Computed values

HSE06+BSE gives SbNO in Cc a binding energy of the lowest direct exciton of 0.780 eV and an energy of the lowest bright exciton of 2.295 eV.

DFT-HSE06 gives RbLi2PaBr8 in C2/m, monoclinic a calculated least direct gap of 2.58 eV, a calculated band gap with spin-orbit coupling of 2.37 eV and a calculated least direct gap with spin-orbit coupling of 2.38 eV.

DFT-PBEsol predicts that CaAgAs in F-43m has a lowest optical phonon at the zone centre (negative if imaginary) of 128.6 cm⁻¹.

DFT-HSE06 predicts that CsGe2Br5 in P1, triclinic (window: 150 450) has a scattering efficiency of the strongest Raman line between 150 and 450 cm⁻¹ in HSE06 of 601.2 10⁻⁹ per cm and steradian, a scattering efficiency of all the Raman lines between 150 and 450 cm⁻¹, longitudinal ones aside, in HSE06 of 1374.2 10⁻⁹ per cm and steradian and a share of the strongest Raman line between 150 and 450 cm⁻¹ in the spectrum's area, in HSE06 of 18 %.

r²SCAN+rVV10 gives Sc3HfO in Pm-3m (no spin) a density of 6.04 g/cm³, a cohesive energy of 5.58 eV/atom and a states at Fermi level of 1.486 per eV per atom.

r²SCAN + SOC gives Ca3C3Se in P-6m2, hexagonal a undoped Seebeck coefficient with scattering by density of states (900 K) of 573 μV/K.

DFT-r2SCAN gives Ti3Nb3Ir2 in R32, rhombohedral an absorption of a small sphere in water (400 to 700 nm) of 11 μm²/μm³ and an absorption of a small sphere in water (700 to 1350 nm) of 3.1 μm²/μm³.

r²SCAN+U gives LiSrWF8 in I-4 an energy above hull of 11 meV/atom and a density of 4.94 g/cm³.

r²SCAN + SOC gives AuSiP in R3m, rhombohedral (remark: The undoped crystal's own electrons and holes change the coefficient by 10 μV/K or more up to 10¹⁹ per cm³ at 900 K, and the second set's often at heavier doping and lower temperature too. Those values hang on the gap, and on giving electrons and holes the same relaxation time. r2SCAN usually makes a gap too narrow. HSE06 gives these bands a gap of 1.34 eV) a undoped conductivity over relaxation time (a, 600 K) of 0.0018 ×10¹⁸ per Ω m s, a undoped conductivity over relaxation time (a, 900 K) of 0.083 ×10¹⁸ per Ω m s, a undoped conductivity over relaxation time (c, 600 K) of 0.0018 ×10¹⁸ per Ω m s and a undoped conductivity over relaxation time (c, 900 K) of 0.090 ×10¹⁸ per Ω m s.

DFT-r2SCAN predicts that LaCu2Ga2 in I4/mmm has a resistivity times mean free path along worst axis of 12.0 ×10⁻¹⁶ Ω m².

Measurements on BaZrS3 (Pnma) find a band gap of 1.92 eV (single crystal, 295 K, band-to-band photoluminescence). WC gives BaZrS3 in Pm-3m, cubic a calculated smallest direct gap of 0.821 eV.

DFT-r2SCAN predicts that the (41-50) KClF6 surface in R-3, rhombohedral has a surface energy of 0.10 J/m².

r²SCAN+U gives Ba2Cu2NiF12 in P-1, triclinic a calculated least direct gap of 0.55 eV.

r²SCAN+rVV10 predicts that C12H16N4O6S in P2_1, monoclinic has an electron effective mass of 4.00 electron masses.

DFT-r2SCAN predicts that GaAlO3 in Pna2_1, orthorhombic has a highest phonon frequency of 882 cm-1, a highest longitudinal phonon frequency at gamma of 882 cm-1, a mean phonon frequency of 440 cm-1, a Debye temperature of the mean phonon frequency of 845 K, a widest phonon gap of 0 cm-1 and a zero point energy of 81.9 meV/atom.

DFT-r2SCAN gives La3Rh9B2As in P-3m1, trigonal a colour CIELAB (L*) of 76, a colour CIELAB (a*) of 1, a colour CIELAB (b*) of 2 and a colour CIELAB (C*) of 3.

DFT-HSE06 predicts that Cu2MnZrSe4 in Fmm2, orthorhombic has a magnetic moment of 0.00 μB per atom.

DFT-r2SCAN gives CaAu2Bi in Amm2, orthorhombic a colour CIELAB (L*) of 86, a colour CIELAB (a*) of -4, a colour CIELAB (b*) of 7 and a colour CIELAB (C*) of 9.

DFT-r2SCAN predicts that ZrGa2 in Cmmm, orthorhombic has a plasma energy (a) of 4.6 eV, a plasma energy (b) of 4.5 eV and a plasma energy (c) of 3.5 eV.

DFT-r2SCAN gives NiGe2 in Fm-3m, cubic (no spin) a formation energy of -0.11 eV per atom.

DFT-r2SCAN gives ScAgSSe in Cm, monoclinic (-3% biaxial strain in the (010) plane) a longest distance from Ag to its first shell of neighbours of 2.832 Å and a strain normal to the (010) plane of 2.406 %.

r²SCAN+rVV10 gives WSbO5 in P2_1, monoclinic a magnetic moment of 0.00 μB per atom.

r²SCAN+rVV10 with HSE06 band edges predicts that Fm-3m PbSe(100) on Fm-3m MgO(100), fit 2 has a valence offset (film less substrate) of 2.13 eV and a conduction offset (film less substrate) of -4.25 eV.

DFT-r2SCAN gives Na2CaP2O7 in P-1, triclinic an energy above hull of 1 meV/atom, a cohesive energy of 5.26 eV/atom and a density of 2.74 g/cm³.

r²SCAN+rVV10 gives Mg3SiPo in R-3m, rhombohedral a bulk modulus of 31 GPa.

DFT-r2SCAN gives Y3GeOS in P2_1/m, monoclinic a states at the Fermi level of 0.28 per eV per atom.

r²SCAN+rVV10 gives ZrNb6Cl18 in R-3, rhombohedral a field gradient Vzz (Zr) of -0.59 ×10²¹ V/m², a field gradient's asymmetry (Zr) of 0.00, a quadrupole coupling size (Zr) of 2.51 MHz, a highest NQR line (Zr) of 0.752 MHz, a field gradient Vzz (Nb) of -1.55 ×10²¹ V/m² and a field gradient's asymmetry (Nb) of 0.03.

r²SCAN+rVV10 predicts that SrAs3 in C2/m has a formation energy of -0.75 eV per atom.

DFT-r2SCAN predicts that InAlP2 in I-42d, tetragonal (remark: signs depend on the cell's orientation) has a piezoelectric strain coefficient (d14) of 0.7 pC/N and a piezoelectric strain coefficient (d36) of 0.2 pC/N.

DFT-HSE06 gives Nb on Zr's site in SrZrF6 in Cmme a transition level above valence band (+1/0) of 5.31 eV, a transition level below conduction band (+1/0) of 3.41 eV, a transition level above valence band (0/-1) of 6.88 eV and a transition level below conduction band (0/-1) of 1.84 eV.

r²SCAN+rVV10 predicts that CeYbPo3 in Cmcm has an electrons per atom (filled shells, Yb 4f) of 13.5, a band centre from the Fermi level (filled shells, Yb 4f) of -0.86 eV, an electrons per atom (filled shells, Po 6p) of 4.4 and a band centre from the Fermi level (filled shells, Po 6p) of -1.93 eV.

r²SCAN shifted to the HSE06 gap + SOC gives RaSrPo2 in R-3m, rhombohedral a calculated onset above band gap of 0.14 eV, an onset of direct absorption at 10 per μm of 2.14 eV, a direct absorption at 589 nm of 9.6 per μm and an efficiency of an ideal solar cell 0.5 μm thick by direct absorption of 27.4 %.